Computed values

compound & symmetry & measured & functional & remark & result \\
\hline
C9H20N4 & #36 & - & r2SCAN+rVV10 & - & energy above the ground-state hull 129 meV atom⁻¹; cohesive energy (E_coh) 4.22 eV per atom; mass density 1.20 g/cc \\
Bi2NiZrO6 & #14 & - & r2SCAN+U & - & energy above the ground-state hull 75 meV atom⁻¹; mass density 8.54 g/cc; formation energy per atom including spin-orbit coupling -1.913 eV per atom \\
DyWB4 & #55 & - & r2SCAN & 4f levels left out & energy above the ground-state hull 0.0 meV atom⁻¹; mass density 10.21 g/cc; formation energy per atom including spin-orbit coupling -0.644 eV per atom \\
Rb3Bi2Br9 & #14 & Rb3Bi2Br9 (phase not stated): density 4.51 g/cm³ (single crystal) & r2SCAN+rVV10 & - & energy above the ground-state hull 0.0 meV atom⁻¹; cohesive energy (E_coh) 2.87 eV per atom; mass density 4.53 g/cc; formation energy per atom including spin-orbit coupling -1.320 eV per atom \\
Fr2PaPo3 & #12 & - & r2SCAN+rVV10 & - & energy above the ground-state hull 0.0 meV atom⁻¹; mass density 7.45 g/cc; formation energy per atom including spin-orbit coupling -0.883 eV per atom \\
C12H17OP & P21 & - & r2SCAN+rVV10 & - & energy above the ground-state hull 91 meV atom⁻¹; cohesive energy (E_coh) 4.66 eV per atom; mass density 1.30 g/cc \\
YTeAt & #59 & - & r2SCAN+rVV10 & - & energy above the ground-state hull 1 meV atom⁻¹; mass density 6.00 g/cc; formation energy per atom including spin-orbit coupling -1.458 eV per atom \\
WO2 & #136 & - & r2SCAN+U & One compound that might be among its lowest competing phases, W8O21 (from the Materials Project, space group Pbam, with 116 atoms in its primitive cell), went uncalculated, so the energy above the hull may be too low & energy above the ground-state hull 0.0 meV atom⁻¹ \\
Cs2NbI4F2 & I4/mmm & - & r2SCAN+rVV10 & - & energy above the ground-state hull 20 meV atom⁻¹; cohesive energy (E_coh) 3.66 eV per atom; mass density 4.28 g/cc; formation energy per atom including spin-orbit coupling -1.881 eV per atom \\
V2P2O7 & #12 & - & r2SCAN+U & - & energy above the ground-state hull 23 meV atom⁻¹; mass density 3.71 g/cc \\
Cs2Hg2GeI4 & I4/mmm & - & r2SCAN+rVV10 & - & energy above the ground-state hull 43 meV atom⁻¹; cohesive energy (E_coh) 2.33 eV per atom; mass density 5.98 g/cc; formation energy per atom including spin-orbit coupling -0.869 eV per atom \\
KCdAs & #129 & - & r2SCAN+rVV10 & - & energy above the ground-state hull 0.0 meV atom⁻¹; cohesive energy (E_coh) 2.33 eV per atom; mass density 4.65 g/cc \\
Tl2Ag(CO3)2 & #12 & - & r2SCAN & - & energy above the ground-state hull 26 meV atom⁻¹; cohesive energy (E_coh) 4.67 eV per atom; mass density 6.16 g/cc; formation energy per atom including spin-orbit coupling -1.059 eV per atom \\
Sr2V2O4(SeO3)3 & #14 & - & r2SCAN & - & energy above the ground-state hull 0.0 meV atom⁻¹; cohesive energy (E_coh) 4.90 eV per atom; mass density 3.97 g/cc \\
CdSeO3 & #62 & - & r2SCAN & - & energy above the ground-state hull 0.0 meV atom⁻¹; cohesive energy (E_coh) 3.54 eV per atom; mass density 5.84 g/cc \\
Hg2CdTe2S & #36 & - & r2SCAN+rVV10 & - & energy above the ground-state hull 56 meV atom⁻¹; cohesive energy (E_coh) 2.13 eV per atom; mass density 7.10 g/cc; formation energy per atom including spin-orbit coupling -0.321 eV per atom \\